When K2S [Fm-3m] is calculated with BLYP, the E_f is -1.20 eV/atom. As measured, K2S (Fm-3m) has a formation enthalpy of -380.6 kJ/mol (powder, 298.15 K, National Bureau of Standards selected value from evaluated thermochemical measurements).

When TiSi2O6 [Pbca] is calculated with r2SCAN, the E_f is -3.10 eV/atom.

When LiCd2AlS4 [I-42m] is calculated with r2SCAN+rVV10+SOC, the E_f is -1.18 eV/atom.

When Zn2Pd3Pt3 [Pmmm] is calculated with HSE06, the E_f is -0.40 eV/atom.